DFT results

thiospinel CuRh2S4; r2SCAN; phonon entropy at 50 K: 12.6 J/(mol K); phonon entropy at 100 K: 48.3 J/(mol K); phonon entropy at 200 K: 123.9 J/(mol K); phonon entropy at 298 K: 182.0 J/(mol K); phonon entropy at 600 K: 296.8 J/(mol K); phonon entropy at 1000 K: 384.3 J/(mol K)
cotunnite (PbCl2) (Pnma), external pressure of 4 GPa; r2SCAN; lowest optical phonon frequency at Γ (imaginary shown as negative): 29.07 1/cm; coefficient of linear expansion at room temperature averaged over the three principal axes: 16.59 10⁻⁶/K; overall Grueneisen parameter (T = 300 K): 1.601; isobaric heat capacity C_p at room temperature: 73.65 J/(mol K); S at 298.15 K: 123.60 J/(mol K); vs experimental value: PbCl2 (C23, Pnma) at ambient pressure: heat capacity = 77.1 J/(mol K) (298.15 K); PbCl2 (Pnma) at ambient pressure: linear thermal expansion coefficient = 31 10⁻⁶/K (293 to 393 K), standard entropy = 136 J/(mol K) (298.15 K)
ZrCr2 (Cmcm); r2SCAN; phonon entropy at 50 K: 6.6 J/(mol K); phonon entropy at 100 K: 28.2 J/(mol K); phonon entropy at 200 K: 67.8 J/(mol K); phonon entropy at 298 K: 95.1 J/(mol K); phonon entropy at 600 K: 145.5 J/(mol K); phonon entropy at 1000 K: 183.6 J/(mol K); vs experimental value: Zr0.3333Cr0.6667 (alloy, P63/mmc): standard entropy = 28.46 J/(mol K) (298 K, relaxation calorimetry from 1.8 K)
MgIn2P2 (P63/mmc); r2SCAN; energy above the ground-state hull: 58 meV/atom; cohesive energy: 3.07 eV atom⁻¹; DOS at E_F: 0.05 per eV per atom; γ_bare: 0.55 mJ/(mol K²); theoretical density: 4.60 g cm⁻³
Ti6NiSn2 (P-62m); r2SCAN; energy above the ground-state hull: 30 meV/atom; cohesive energy: 4.71 eV atom⁻¹; DOS at E_F: 0.57 per eV per atom; γ_bare: 12.06 mJ/(mol K²); theoretical density: 6.11 g cm⁻³; formation energy with SOC: -0.348 eV atom⁻¹
RhSn (Pnma); PBEsol+DMFT; γ: 1.870 mJ/(mol K²)
ordered Ta0.5Nb0.5WC (P3m1); PBEsol+DMFT; γ: 2.424 mJ/(mol K²)
C0.64Si0.36 glass (2.861 g/cc); r²SCAN+rVV10 (remark: a learned potential made the glass); S_vib(300 K): 1.087 k_B per atom; E_ZPE: 118 meV/atom
Ti2MoAl (P4/mmm); PBEsol; lowest optical phonon frequency at Γ (imaginary shown as negative): 176.2 1/cm; coefficient of linear expansion at room temperature averaged over the three principal axes: 7.555 10⁻⁶/K; overall Grueneisen parameter (T = 300 K): 1.353; isobaric heat capacity C_p at room temperature: 93.00 J/(mol K); S at 298.15 K: 105.56 J/(mol K)
Cd2Zn2Te3Se (C2); r²SCAN+rVV10; phonon entropy at 50 K: 64.8 J/(mol K); phonon entropy at 100 K: 149.6 J/(mol K); phonon entropy at 200 K: 268.0 J/(mol K); phonon entropy at 298 K: 344.0 J/(mol K); phonon entropy at 600 K: 480.8 J/(mol K); phonon entropy at 1000 K: 582.4 J/(mol K)
BaMoAsO6 (P-31m); PBEsol+DMFT; γ: 25.128 mJ/(mol K²)
CrTeSe (P3m1); r²SCAN+rVV10; energy above the ground-state hull: 75 meV/atom; cohesive energy: 3.50 eV atom⁻¹; DOS at E_F: 0.43 per eV per atom; γ_bare: 3.00 mJ/(mol K²); theoretical density: 6.14 g cm⁻³; formation energy with SOC: -0.518 eV atom⁻¹
TaVN2 (Pmma); PBEsol+DMFT; γ: 3.960 mJ/(mol K²)
InZr4Se8 (R-3m); r²SCAN+rVV10; energy above the ground-state hull: 21 meV/atom; cohesive energy: 5.13 eV atom⁻¹; DOS at E_F: 0.32 per eV per atom; γ_bare: 9.9 mJ/(mol K²); theoretical density: 5.15 g cm⁻³
Hf3Ru2Ni (P4/mmm); PBEsol+DMFT; γ: 11.370 mJ/(mol K²)
Ti4CuGa5 (P4/m); r2SCAN; energy above the ground-state hull: 25 meV/atom; cohesive energy: 4.13 eV atom⁻¹; DOS at E_F: 0.59 per eV per atom; γ_bare: 13.9 mJ/(mol K²); theoretical density: 6.65 g cm⁻³